First-principles data

TaVNi6 in Cmmm was studied in HISS, where its volume equals 11.2 Å³ per atom.
Within DFT-r2SCAN, LaMgSiH in P4/nmm is found to have a volume of 18.7 Å³ per atom.
YPd2CuGa2 in P-3m1, #164 was studied in r2SCAN-L, where its volume equals 17.2 Å³ per atom.
LaSbS4 in Pc, #7 was studied in DFT-HSE06, where its volume equals 22.9 Å³ per atom.
OsIn3 in P4_2/mnm, #136 was studied in DFT-r2SCAN, where its volume equals 22.7 Å³ per atom.
Nd5SiTe5 in C2/m, #12 was studied in DFT-r2SCAN, where its volume equals 34.2 Å³ per atom.
Within DFT (LDA), F in Cmce (at 1 GPa) is found to have a volume of 10.6 Å³ per atom.
HgPb2ZnTe4 in C2/m, #12 was studied in PET-OMat-S (machine-learned potential), where its volume equals 30.8 Å³ per atom.
HfNbAg in P4/nmm was studied in DFT-r2SCAN, where its volume equals 18.9 Å³ per atom.
Within PET-OMat-S (machine-learned potential), Al4As3Sb in P3m1, #156 is found to have a volume of 25.1 Å³ per atom.
Within DFT-r2SCAN, PbYF7 in P21 is found to have a volume of 15.5 Å³ per atom.
Sr2MnSnSe5 in Cmc2_1, #36 was studied in r2SCAN+rVV10, where its volume equals 26.6 Å³ per atom.
AgGa11O12F12 in C2, #5 was studied in r2SCAN+rVV10, where its volume equals 10.6 Å³ per atom.
Within DFT-PBEsol, FePt2Ni in P4/mmm, #123 (under uniaxial strain of +0.5% in the [100] direction) is found to have a volume of 13.2 Å³ per atom.
Within DFT-r2SCAN, Sr2ZrAlO6 in Fm-3m, #225 is found to have a volume of 12.5 Å³ per atom.
Within DFT-r2SCAN, a randomly substituted solid solution of RuSi1−xGex (x = 0.25) in P2_13, #198 is found to have a volume of 13.3 Å³ per atom.
Within DFT-HSE06, TiAlRu in Pmma is found to have a volume of 15.0 Å³ per atom.
Within DFT-r2SCAN, Sc6SbS5 in C2/m, #12 is found to have a volume of 19.0 Å³ per atom.
BaLaNaS3 in Cmcm, #63 was studied in DFT-r2SCAN, where its volume equals 27.5 Å³ per atom.
Within CHGNet 0.3.0 (machine-learned potential), AlBN2 in R3m, #160 (under uniaxial strain of +1.6% in the [0001] direction) is found to have a volume of 8.2 Å³ per atom.
HfWMn4 in F-43m, #216 (under uniaxial strain of +3% in the [111] direction) was studied in DFT-r2SCAN, where its volume equals 13.0 Å³ per atom.
YGa3Ge in P-1 was studied in DFT-r2SCAN, where its volume equals 19.7 Å³ per atom.
CsPN2 in Fd-3m, #227 was studied in DFT-HSE06, where its volume equals 13.6 Å³ per atom.
calcite-type GaBO3 was studied in rVV10, where its volume equals 9.0 Å³ per atom. In experiments on it, the volume is 8.53 Å³/atom (100 K, diffraction).
SbAlO3 in R3m, #160 was studied in DFT-r2SCAN, where its volume equals 11.3 Å³ per atom.
Rb2Cu2MnCl6 in C2/m, #12 was studied in r2SCAN+U+rVV10, where its volume equals 25.1 Å³ per atom.
A random alloy of ZrSe0.333S2.667 in P21/m was studied in r2SCAN+rVV10, where its volume equals 21.3 Å³ per atom.
Within r2SCAN+rVV10, HgNbCl4 in P4/mcc is found to have a volume of 24.4 Å³ per atom.
Within DFT-r2SCAN, CaRhAs in I41md is found to have a volume of 20.9 Å³ per atom.
WNiP in P-62m, #189 was studied in DFT-PBEsol, where its volume equals 12.1 Å³ per atom.
RbAuF6 in R-3, #148 was studied in DFT-r2SCAN, where its volume equals 15.6 Å³ per atom.
Within DFT (LDA), Ti2Si in I4/mcm is found to have a volume of 14.7 Å³ per atom.